DFT results

Formula & Space group & System & Theory & Remark & Result & measured \\
\hline
C$_{16}$H$_{4}$Br$_{4}$N$_{4}$ & P$\bar{1}$, #2 & +3.6% (100) biaxial strain, out-of-plane dimension fixed & HSE06+D3 & - & mean electron effective mass 3.52 electron masses & - \\
chalcopyrite silver selenogallate & I$\bar{4}$2d, #122 & - & r²SCAN & - & formation energy -0.54 eV per atom & formation enthalpy = -239.4 kJ/mol (298 K, EMF) \\
In$_{3}$AlO$_{6}$ & R$\bar{3}$, #148 & - & r²SCAN & - & bulk modulus 181 GPa & - \\
Ag$_{2}$HgSiSe$_{4}$(001) surface & I$\bar{4}$2m, #121 & terminated by a half layer of Ag over 2 Se & r2SCAN+rVV10 & - & surface energy 0.34 J/m² & - \\
Lu$_{5}$AlTeO$_{12}$ & C2, #5 & temperature: 300 & Boltzmann equation in r2SCAN & - & mean lattice thermal conductivity in r2SCAN at 300 K 9.1 W/(m K); lattice thermal conductivity in its worst direction at 300 K by the Boltzmann equation in r2SCAN 8.24 W/(m K); ratio of the best direction's lattice thermal conductivity to the worst's at 300 K by the Boltzmann equation in r2SCAN 1.24; mean width of the phonons, as a share of their frequency, at 300 K by the Boltzmann equation in r2SCAN 1.31 %; share of the lattice thermal conductivity that is tunnelling between modes at 300 K by the Boltzmann equation in r2SCAN 3.86 % & - \\
NaC & P-62m & - & r²SCAN & - & lowest optical phonon at the zone centre (negative if imaginary) 114.8 cm⁻¹; mean electronic relative permittivity 2.698; long-wavelength refractive index (mean over directions) 1.643; birefringence (extraordinary less ordinary index) 0.140 & - \\
Ca$_{3}$Ni$_{6}$PtB$_{2}$ & R$\bar{3}$m, #166 & - & r²SCAN & - & quadrupole coupling size (B) 0.405 MHz; highest NQR line (B) 0.202 MHz & - \\
MgCrB4 & P6/mmm & - & r²SCAN & - & interband ε2 (3 eV) 12; interband ε2 (5 eV) 7.1 & - \\
Ag$_{4}$CdGe$_{2}$S$_{7}$ & Cc, #9 & electrons & r2SCAN+SOC & - & highest power factor over relaxation time (300 K) 1.7 ×10¹⁰ W/(m K² s); highest power factor over relaxation time (600 K) 4.5 ×10¹⁰ W/(m K² s); highest power factor over relaxation time (900 K) 7.7 ×10¹⁰ W/(m K² s) & - \\
C$_{12}$H$_{8}$CdN$_{10}$S$_{2}$ & Aea2, #41 & - & r2SCAN+rVV10 & - & bulk modulus 15 GPa & - \\
Sr$_{2}$MnFeO$_{6}$ & Fm$\bar{3}$m, #225 & - & r2SCAN+U & - & bulk modulus 149 GPa & - \\
NbPt$_{12}$Ga$_{3}$ & P4/mmm, #123 & - & r²SCAN & - & absorption of a small sphere in water (400 to 700 nm) 8.4 μm²/μm³; absorption of a small sphere in water (700 to 1350 nm) 2.6 μm²/μm³ & - \\
Bi$_{2}$Rh$_{2}$O$_{7}$ pyrochlore & - & - & r²SCAN & - & mean Bader charge (Bi) 2.03 e; mean Bader charge (Rh) 1.61 e; mean Bader charge (O) -1.04 e & - \\
LaY$_{3}$Al$_{4}$ & P4/mmm, #123 & - & r²SCAN & - & volume 24.5 Å³ per atom & - \\
Cu2InAlS4 & I-42m & -3% uniaxial strain along [001] & PBEsol & - & energy relative to the unstrained cell 2.919 meV/atom; uniaxial stress, positive in tension -1.569 GPa & - \\
CoPd3 & I4/mmm & - & r²SCAN & - & magnetisation 0.60 T & CoPd3 (alloy, Fm-3m): saturation moment per atom = 0.85 μB (magnetic induction) \\
Y$_{2}$SnS$_{4}$ & C2/m, #12 & - & r2SCAN+rVV10 & - & elastic constant (C44) 27.2 GPa; elastic constant (C55) 27.0 GPa; elastic constant (C66) 23.4 GPa; elastic constant (C15) 0.2 GPa; elastic constant (C25) -2.8 GPa; elastic constant (C35) 0.0 GPa & - \\
Ca$_{3}$Pt$_{7}$Si$_{2}$ & R$\bar{3}$m, #166 & - & r²SCAN & - & colour CIELAB (L*) 81; colour CIELAB (a*) -1; colour CIELAB (b*) 6; colour CIELAB (C*) 6 & - \\
Pd$_{3}$PtS$_{4}$ & P4$_{2}$/m, #84 & - & r²SCAN & - & shear modulus 40.2 GPa; Young's modulus 110 GPa; Poisson ratio 0.36; density 7.71 g/cm³; hydrostatic bulk modulus 133 GPa; universal anisotropy index 0.49 & - \\
alpha-diboron trioxide & - & - & TASK & - & theoretical excess of the least direct gap over the band gap in TASK 0.21 eV & - \\
YAgSi & P$\bar{6}$2m, #189 & - & r2SCAN+SOC & The undoped crystal's own electrons and holes change the coefficient by 10 μV/K or more up to 10²⁰ per cm³ at 300 K, up to 10²¹ at 600 K and up to 10²¹ at 900 K, and the second set's often at heavier doping and lower temperature too. Those values, of which some even have their sign reversed, hang on the overlap, and on giving electrons and holes the same relaxation time. r2SCAN can close a real gap. HSE06 gives these bands no gap & undoped carriers of each sign (300 K) 2.4e+20 per cm³; undoped carriers of each sign (600 K) 3.1e+20 per cm³; undoped carriers of each sign (900 K) 4.1e+20 per cm³ & - \\
Y$_{2}$BiO$_{2}$ & I4/mmm, #139 & N substituting for O, 1 out of 10 & HSE06 & - & substitution energy 4.29 eV & - \\
RbNaSrCl$_{4}$ & P2$_{1}$/m, #11 & - & r2SCAN+SOC & - & valence spin splitting 0.00 meV; valence spin splitting coefficient α 0.00 eV Å; conduction spin splitting 0.00 meV; conduction spin splitting coefficient α 0.00 eV Å & - \\
InGa$_{2}$Te$_{3}$ & C2/m, #12 & As substituting for Te, on the 4i (0.16, 0, 0.69) site & r2SCAN+rVV10 with HSE06 band edges & - & unpaired electrons (charge 0) 1; unpaired electrons (charge -1) 0.00 & - \\